r2SCAN gives TiNb$_{3}$Mn$_{4}$ in #123 a number of electrons in occupied 3d states per Ti atom of 2.9, a DOS-weighted average of E − E$_{F}$ over occupied Ti 3d states of -1.60 eV, a number of electrons in occupied 4d states per Nb atom of 4.3, a DOS-weighted average of E − E$_{F}$ over occupied Nb 4d states of -2.53 eV, a number of electrons in occupied 3d states per Mn atom of 6.0 and a DOS-weighted average of E − E$_{F}$ over occupied Mn 3d states of -1.51 eV.
r2SCAN gives Li$_{4}$CdSn$_{2}$S$_{7}$ in #9 a DOS-weighted average of E − E$_{VBM}$ over occupied S 3p states of -1.52 eV.
r2SCAN+U gives NiFeTeO$_{6}$ in #102 (at 600 K) a 100 × F$_{cubic}$/F$_{harmonic}$ at classical thermal displacements of 22, a Γ$_{4ph}$ as a percentage of Γ$_{total}$ for heat-carrying phonons of 6 and a wave-like tunneling share of κ$_{L}$ in percent of 9.
r2SCAN+rVV10 predicts that AgNbTe2 in Cm has a g(E$_{F}$) of 0.23 per eV per atom.
r2SCAN+rVV10 with HSE06 band edges predicts that NiSi$_{2}$(110) (Fm-3m)/BeSe(110) (F-43m) (remark: this method failed a lab check: a barrier's change between two metals on one substrate) has a Φ$_{Bn}$ of 1.50 eV and a Φ$_{Bp}$ of 1.84 eV.
HISS gives WRuNi$_{2}$ in #123 a lowest ω$_{opt}$(Γ) (< 0 if imaginary) of 124.2 1/cm.
r2SCAN gives K2BeF4 in Pnma a B$_{0}$ of 36 GPa.
r2SCAN+rVV10 gives Gd$_{3}$MnI$_{3}$ in #11 a maximum integrated spin magnetization within an atomic sphere of 7.43 μB.
r2SCAN gives RbBe$_{2}$F$_{5}$ in #5 an index of refraction (polarization at polar angle 1° from z, azimuth 0° from x) of 1.354, a refractive index for light polarized along the b axis of 1.356 and an index of refraction (polarization at polar angle 89° from z, azimuth 180° from x) of 1.360. In the lab, RbBe2F5 (phase not stated) shows a refractive index of 1.332 (mean index).
HSE06 predicts that a random solid solution of HfSe$_{2.667}$S$_{0.333}$ in #11 has a theoretical band gap including spin-orbit coupling of 1.01 eV, a theoretical min. direct gap of 1.46 eV and a theoretical band-gap bowing of 0.41 eV.
r2SCAN predicts that VZn in #123 has an avg. Im ε$_{inter}$ for λ from 800 to 2500 nm of 19.
r2SCAN predicts that Mn$_{2}$Ni$_{3}$Rh$_{3}$ in #47 has a g(E$_{F}$) of 0.85 per eV per atom.
r2SCAN gives Ba8RhPd5 in I-4 a g(E$_{F}$) of 0.61 per eV per atom.
r2SCAN gives MoCu$_{4}$ in #87 (on the lattice of MoNi4) an average nearest-neighbour interatomic distance of 2.481 Å and an average nearest-neighbor distance at the 12-coordinate Cu site of 2.518 Å.
r2SCAN+rVV10 predicts that P42/mnm SnO2(100) on R-3c Al2O3(01-12), fit 2 has an ideal work of separation (W$_{sep}$) of 1.73 J/m², a minimum interfacial distance of 1.83 Å and an interface dipole of 1.94 eV.
r2SCAN+rVV10 gives CsKLi$_{2}$Se$_{2}$ in #99 a volume per atom of 26.8 A^3/atom.
r2SCAN gives LaY$_{6}$Al$_{2}$ in #12 a g(E$_{F}$) of 0.53 per eV per atom.
r2SCAN predicts that HfMnGe in P-62m has a G-modulus of 83 GPa and a modulus of elasticity in tension of 203 GPa.
HSEsol predicts that RhZn$_{15}$Sn$_{16}$Sb$_{32}$ in #81 has a theoretical band gap E$_{g}$ of 0.00 eV.
r2SCAN+rVV10 predicts that C$_{10}$H$_{11}$MnO$_{3}$ in #11 has a Pugh's ratio B/G of 1.87, a v$_{l}$ of 3.55 km/s, a transverse sound velocity of 1.99 km/s, an average sound velocity of 2.21 km/s, a Debye temperature of 312 K and a lower limit of lattice thermal conductivity of 0.94 W/(m K).
r2SCAN predicts that pyrite-type SnO$_{2}$ has a G-modulus of 117 GPa, a modulus of elasticity in tension of 301 GPa, a Poisson ratio of 0.28, a volumetric mass density of 7.54 g/cm^3, a hydrostatic bulk modulus of 229 GPa and a Ranganathan–Ostoja-Starzewski anisotropy index of 0.01. As measured, it has a bulk modulus of 246 GPa (powder, multi-anvil X-ray diffraction). As measured, SnO2 (P42/mnm) has a shear modulus of 101 GPa (single crystal, Voigt-Reuss-Hill average of ultrasonic elastic constants), a Young's modulus of 263 GPa (298 K) and a Poisson's ratio of 0.29 (single crystal, Voigt-Reuss-Hill average of ultrasonic elastic constants). As measured, SnO2 (cassiterite, P42/mnm) has a density of 6.992 g/cm³ (X-ray density).
HSE06 predicts that rutile VO$_{2}$ (-2.25% uniaxial strain along [110], other dimensions held) has a total magnetic moment per atom of 0.33 Bohr magnetons per atom.
MS0 gives NiAs-type CrTe in P63/mmc a density of states within about 0.2 eV of the Fermi energy of 0.381 states/eV per atom, an avg. Fermi velocity v$_{F}$ of 4.269 10⁵ m/s, a degree of spin polarisation around E$_{F}$ of 94.03 % and a largest atomic spin magnetic moment of 3.887 μB. When it is measured, the ordered moment is 2.45 μB (NiAs type, for Cr).
r2SCAN+rVV10 with HSE06 band edges predicts that ScSe(100) (Fm-3m)/Bi$_{2}$GeO$_{5}$(110) (Cmc2$_{1}$), lattice match 2 (remark: this method failed a lab check: a barrier's change between two metals on one substrate) has a Φ$_{Bn}$ of -0.00456 eV and a Φ$_{Bp}$ of 3.54 eV.
r2SCAN gives Ni$_{0.6}$Co$_{0.24}$B$_{0.16}$ metallic glass (remark: a learned potential made the glass; this method failed its lab check) a lattice thermal conductivity at 300 K of 1 W/(m K).
r2SCAN predicts that Rb$_{3}$Cu$_{2}$PdCl$_{9}$ in #164 has a saturation magnetic polarisation J$_{s}$ of 0.001 T and a spin polarisation P(E$_{F}$) of -75 %.
r2SCAN+U predicts that GdMn$_{3}$V$_{4}$O$_{12}$ in #148 has a mean local plus induced spin moment per Gd atom of 7 μB and a mean local plus induced spin moment per Mn atom of 4 μB.
r2SCAN shifted to the HSE06 gap predicts that K$_{2}$CdZrO$_{4}$ in #10 has a photon energy hν at the 1 per micron onset of direct absorption of 4.64 eV, a theoretical absorption onset relative to the band gap of 0.68 eV, a photon energy hν at the 10 per micron onset of direct absorption of 5.34 eV, an α$_{dir}$(589 nm) of 0.00 per μm and a maximum theoretical PV efficiency for a 0.5-micrometer-thick absorber (direct absorption only) of 0.0 %.
r2SCAN gives LaMg$_{3}$Ag$_{2}$ in #191 a resistivity–mean free path product along the worst axis of 16.9 ×10⁻¹⁶ Ω m².
r2SCAN+rVV10 predicts that a Zn$_{2}$V$_{2}$O$_{7}$(021) (C2/m)/InGaSb$_{2}$(100) (P-4m2) [zincblende (110)] junction has an ideal work of separation (W$_{sep}$) of 0.804 J/m², a minimum interfacial distance of 1.93 Å and an interface dipole of 0.741 eV.
r2SCAN+SOC predicts that AcWO$_{4}$F in #12 has a spin-splitting energy ΔE (VB) of 0.00 meV, a VB spin-splitting coefficient α of 0.00 eV Å, a conduction band spin-splitting energy of 0.00 meV and a SOC-induced spin-splitting parameter α (conduction band) of 0.00 eV Å.
r2SCAN predicts that Ca$_{3}$Ni$_{4}$Al$_{7}$ in #12 has a reflectivity at 450 nm of 57 %, a reflectivity at 550 nm of 61 %, a reflectivity at 633 nm of 62 % and a reflectivity at 650 nm of 62 %.